Simulation summary

revTPSS gives Heusler Fe2MnGe a maximum local moment m_max of 2.50 μ_B, a magnetisation μ_0M of 0.00 T, an abs(P(E_F)) of 0.00 % and an energy gain of the FM state over the most stable alternative spin configuration of -18 meV per magnetic atom. In experiments on Fe2MnGe (alloy, P63/mmc), the saturation moment per atom is 1.275 μB (10 K, SQUID magnetometry up to 5 T). r2SCAN predicts that TiW [Cmmm, orthorhombic] (remark: the magnetic order is undecided) has a maximum local moment m_max of 0.10 μ_B, a magnetisation μ_0M of 0.05 T, an abs(P(E_F)) of 3 % and an energy gain of the FM state over the most stable alternative spin configuration of 0.0 meV per magnetic atom.